First-principles data

With r2SCAN meta-GGA, we obtain for Nb6AlTe (space group Pm-3) a root-mean-square displacement of Nb along one axis at 0 K of 0.036 Å, a root-mean-square displacement of Al along one axis at 0 K of 0.050 Å and a root-mean-square displacement of Te along one axis at 0 K of 0.032 Å.

With r2SCAN meta-GGA, we obtain for a substitutional C impurity at the O site in InGaZnO4 glass (mean over sites) (remark: the same calculation in HSE06 failed its lab check; a learned potential made the glass) an ε(+2/+1) − E_v of 1.75 eV, an ε(+1/0) − E_v of 1.77 eV, an ε(0/-1) − E_v of 1.90 eV, an ε(-1/-2) − E_v of 1.88 eV, an ε(+2/0) − E_v of 1.74 eV and an ε(+1/-1) − E_v of 1.92 eV.

With r2SCAN+rVV10, we obtain for RbEuAsS3 (space group P21/c) a ΔH_f of -1.36 eV/atom.

Calculations on Sr2YPd4Sb3 (space group P-4m2) with r2SCAN meta-GGA yield a R(450 nm) of 35 %, a R(550 nm) of 42 %, a R(633 nm) of 46 % and a R(650 nm) of 46 %.

With r2SCAN meta-GGA, we obtain for a self-trapped hole polaron in Ruddlesden-Popper Ba2ZrO4 a polaron self-trapping energy of 0.50 eV, an energy level above the valence band maximum of 1.52 eV, a structural distortion energy ΔE_dist of 1.02 eV and an activation energy for hopping of 0.09 eV.

With HSE06+D3, we obtain for CO2 (space group Pa-3) (at 6 GPa) a theoretical band gap of 9.09 eV.

Calculations on ScHfAg6 (space group Pmm2) with r2SCAN meta-GGA yield an unscreened Drude plasma frequency ħω_p of 3.98 eV, an unscreened plasma energy (minimum over polarisation directions) of 3.57 eV, a lowest plasmon energy of 10.13 eV, a plasmonic quality factor −ε_1/ε_2 at 633 nm of 0.07, a solar absorptance of an opaque sample of 41 % and a light transmittance τ_v of a 10 nm layer of 31 %.

Calculations on Na2In3BrCl4 (space group C2/m) with DFT (PBEsol) yield an incompressibility of 18 GPa.

With r2SCAN meta-GGA, we obtain for YAu4Ga2Al (space group R-3m) an EFG tensor eigenvalue V_zz for Y of 0.82 ×10²¹ V/m², an EFG asymmetry parameter η at the Y site of 0.00, an EFG tensor eigenvalue V_zz for Ga of 10.5 ×10²¹ V/m², an EFG asymmetry parameter η at the Ga site of 0.00, a magnitude of C_Q(Ga) of 43.6 MHz and a highest Ga NQR frequency of 21.8 MHz.

Calculations on Rh5Ir4Pt (space group P4/mmm) with r2SCAN meta-GGA yield a closest Rh–Ir contact distance of 2.66 Å, a closest Pt–Pt contact distance of 2.70 Å and a closest Rh–Rh contact distance of 2.70 Å.

Calculations on Te3SeO8 (space group P-1) with r2SCAN+D4 (remark: without LO-TO splitting) yield a highest-frequency Γ mode without LO–TO splitting of 801 cm-1.

Calculations on In2CrS4 (space group Imma) with r2SCAN meta-GGA yield a ΔH_f of -0.80 eV/atom.

With r2SCAN meta-GGA, we obtain for the (111) facet of MnCo2B2 (space group Cmmm) a surface energy γ of 1.75 J/m2.

Calculations on RaPbSeO6 (space group P312) (on the lattice of RaPbTeO6) with DFT (PBEsol) yield a lowest zone-center optical phonon frequency (negative if imaginary) of 64.81 cm-1.

Calculations on Hf3NbC2N2 (space group R-3m) with r2SCAN meta-GGA yield a DOS at E_F with SOC of 0.28 per eV per atom and an atomization energy per atom with SOC of 7.56 eV/atom.

Calculations on CsPH2 (space group Imm2) with r2SCAN+rVV10 yield an electron mass parallel to the c-axis of 0.46 mₑ, an electron effective mass along [100] of 0.58 mₑ and an effective mass of electrons along the crystallographic b axis of 1.2 mₑ.

With r2SCAN meta-GGA, we obtain for Rh6PdPt (space group C2/m) a R(450 nm) of 78 %, a R(550 nm) of 81 %, a R(633 nm) of 82 % and a R(650 nm) of 82 %.

With r2SCAN meta-GGA, we obtain for Ba3GeO4 (space group R3m) an incompressibility of 65 GPa.

With HSE06 with spin–orbit coupling, we obtain for positive charge carriers (holes) in Ag2CdSiO4 (space group I-4) a maximum power factor per unit relaxation time (PF/τ) at 300 K of 4.8 ×10¹⁰ W/(m K² s), a maximum power factor per unit relaxation time (PF/τ) at 600 K of 12 ×10¹⁰ W/(m K² s) and a maximum power factor per unit relaxation time (PF/τ) at 900 K of 19 ×10¹⁰ W/(m K² s).

Calculations on Hf5Si3/Si(110), with Ti segregation with r2SCAN meta-GGA yield an interfacial energy per unit area (γ_int) of 0.37 J/m2.

With r2SCAN+D3(BJ)-ATM, we obtain for RbCdInF6 (space group P312) a volume of 18.9 A^3/atom.

Calculations on K3TlCr2O8 (space group P-3m1) with r2SCAN shifted to the HSE06 gap yield an optical absorption edge at 1 μm⁻¹ (direct transitions only) of 3.60 eV, a theoretical absorption onset relative to the band gap of 0.11 eV, an optical absorption edge at 10 μm⁻¹ (direct transitions only) of 3.60 eV, a direct-transition absorption coefficient α(589 nm) of 0.00 per μm and an ideal solar cell efficiency for a 0.5 μm thick absorber with direct absorption only of 0.8 %.

With HSE06 with spin–orbit coupling, we obtain for the junction between Al0.3125Ga0.6875P0.6875Sb0.3125 and Hg0.4375Zn0.5625S0.4375Se0.5625, pseudomorphic on GaAs0.6875Sb0.3125(110) a valence band offset of the first layer with respect to the second layer of 0.861 eV, a theoretical band gap of the first layer of 1.322 eV and a theoretical band gap of the second layer of 1.242 eV.

With MS2, we obtain for a neutral Br monovacancy in CsScCdBr6 (space group P312) (27-atom cell) a M_tot per cell of 1 μB and a largest on-site spin moment of 0.524 μB.

With r2SCAN meta-GGA, we obtain for TiPd6Bi (space group P4/mmm) a DOS at E_F with SOC of 0.48 per eV per atom.

With r2SCAN meta-GGA, we obtain for LaAu2Al4Si (space group P4/nmm) a λ at the reflectance dip of 460 nm and a reflectance at the local minimum of the reflection spectrum of 48 %.

Calculations on electron carriers in CuN3 (space group I41/amd) with HSE06 with spin–orbit coupling yield a Seebeck coefficient S at T = 300 K and doping concentration 1e+18 cm⁻³ of -400 μV K⁻¹, a Seebeck coefficient S at T = 300 K and doping concentration 1e+19 cm⁻³ of -212 μV K⁻¹, a Seebeck coefficient S at T = 300 K and doping concentration 1e+20 cm⁻³ of -96 μV K⁻¹ and a Seebeck coefficient S at T = 300 K and doping concentration 1e+21 cm⁻³ of -62 μV K⁻¹.

With r2SCAN meta-GGA, we obtain for AgCd2AlS4 (space group I-42m) a closest Al–S contact distance of 2.26 Å, a closest Cd–S contact distance of 2.54 Å and a closest Ag–S contact distance of 2.58 Å.

Calculations on Au2GeSiS4 (space group Fmm2) with r2SCAN meta-GGA yield a directionally averaged hole effective mass (harmonic mean) of 0.514 mₑ.

With r2SCAN+rVV10, we obtain for Sb2Se3 (space group R-3c) a hull distance of 115 meV/atom, an energy of cohesion of 2.91 eV/atom, a crystal density of 5.36 g/cm^3 and a formation enthalpy with spin-orbit coupling of -0.164 eV/atom. In experiments on Sb2Se3 (Pnma), the cohesive energy is 2.82 eV per atom (heats of formation) and the formation enthalpy is -127.9 kJ/mol, or -0.2651 eV/atom (powder, 298.15 K, direct-synthesis block calorimetry). In experiments on Sb2Se3 (orthorhombic, Pnma), the density is 5.8 g/cm³.

Calculations on Nb2PtSe2S4 (space group C2/m) (at 300 K) with r2SCAN+rVV10 yield a median group velocity v_g of the heat carriers in the most thermally resistive direction of 1.1 km/s and a median relaxation time of heat-carrying phonons along the lowest-κ direction of 76 ps.

Calculations on NiRh2Zn8 (space group Immm) with r2SCAN meta-GGA yield an EFG tensor eigenvalue V_zz for Ni of 0.37 ×10²¹ V/m², an EFG asymmetry parameter η at the Ni site of 0.85, a magnitude of C_Q(Ni) of 1.44 MHz, a highest Ni NQR frequency of 0.803 MHz, an EFG tensor eigenvalue V_zz for Rh of 5.03 ×10²¹ V/m² and an EFG asymmetry parameter η at the Rh site of 0.63.